First-principles data

1. BaBi2Ta2O9 (I4/mmm): GW (G₀W₀@r²SCAN) calculated minimum direct band gap 3.98 eV, VBM quasiparticle weight Z 0.75, quasi-particle pole strength at the conduction band bottom 0.82, calculated band gap including spin-orbit coupling 3.15 eV, calculated smallest same-k valence-to-conduction gap with SOC 3.46 eV
2. ordered Mg₀.₅Zn₀.₅O (Pna2₁): HSE06 calculated minimum direct band gap 3.87 eV, crystal density 4.26 g/cm^3, E_hull (compound itself excluded from the hull) 40 meV per atom [experimental value: Mg0.5Zn0.5O (alloy, P63mc): band gap 4.5 eV (film)]
3. Cs₄RbKSb₂ (P6̄m2): HSE06 calculated minimum direct band gap 0.94 eV, calculated band gap including spin-orbit coupling 0.68 eV, calculated smallest same-k valence-to-conduction gap with SOC 0.76 eV
4. Li₂ZrI₆ (R3̄): HSE06+D3 calculated minimum direct band gap 2.55 eV, calculated band gap including spin-orbit coupling 2.07 eV, crystal density 5.08 g/cm^3, E_hull (compound itself excluded from the hull) -25 meV per atom
5. YScGe2O7 (C2): HSE06 calculated minimum direct band gap 5.95 eV, calculated band gap including spin-orbit coupling 5.95 eV
6. MnZrV₂O₆ (P1): HSE06 calculated minimum direct band gap 2.47 eV
7. C₈H₂₄Cl₆N₂Re (Fm3̄m): HSE06 calculated minimum direct band gap 4.36 eV
8. LuTa₇O₁₉ (P6̄c2): HSE06 calculated minimum direct band gap 4.88 eV
9. Na₄BaPd₃F₁₂ (Im3̄): HSE06 calculated minimum direct band gap 3.81 eV, calculated band gap including spin-orbit coupling 3.77 eV
10. GeS2 (I-42d): HSE06 calculated minimum direct band gap 3.83 eV, calculated band gap including spin-orbit coupling 3.69 eV [experimental value: GeS2 (phase not stated): band gap 3.4 eV]
11. Hf₆Tl₂O (Fm3̄m): r2SCAN calculated minimum direct band gap 0.23 eV
12. PtTiS₄ (C2/m): r²SCAN+rVV10 calculated minimum direct band gap 0.64 eV, calculated band gap including spin-orbit coupling 0.47 eV
13. Y4O5 (I4cm): r2SCAN calculated minimum direct band gap 0.78 eV
14. PrBO₃ (praseodymium orthoborate) (Pnma): HSE06 (remark: 4f levels left out) calculated minimum direct band gap 6.35 eV
15. MgF2 (Pa-3): GW (G₀W₀@r²SCAN) calculated minimum direct band gap 12.35 eV, VBM quasiparticle weight Z 0.83, quasi-particle pole strength at the conduction band bottom 0.90 [experimental value: MgF2 (P42/mnm): band gap 12.4 eV (reflectance)]
16. K₂Co(SeO₃)₂ (C2/m): HSE06 calculated minimum direct band gap 4.86 eV
17. Li3ScBr4Cl2 (C2): HSE06 calculated minimum direct band gap 4.59 eV, calculated band gap including spin-orbit coupling 4.53 eV
18. CsBSe₂ (R3̄c): HSE06 calculated minimum direct band gap 3.39 eV, crystal density 3.46 g/cm^3, E_hull (compound itself excluded from the hull) 7 meV per atom
19. C₁₂H₁₂HoNaO₁₂ (C222₁): HSE06 (remark: 4f levels left out) calculated minimum direct band gap 3.76 eV
20. Na₂CoGaO₄ (R3̄m): HSE06 calculated minimum direct band gap 4.38 eV, calculated band gap including spin-orbit coupling 4.25 eV
21. BaAgGaF6 (P312): r2SCAN calculated minimum direct band gap 3.28 eV
22. bertrandite (Be₄Si₂O₇(OH)₂): r²SCANh calculated minimum direct band gap 7.76 eV
23. K6Ti2OS6 (P21/c): HSE06 calculated minimum direct band gap 3.65 eV, calculated band gap including spin-orbit coupling 3.65 eV
24. CsTaBr6 (F-43m): HSE06 calculated minimum direct band gap 2.87 eV, calculated band gap including spin-orbit coupling 2.73 eV, calculated smallest same-k valence-to-conduction gap with SOC 2.73 eV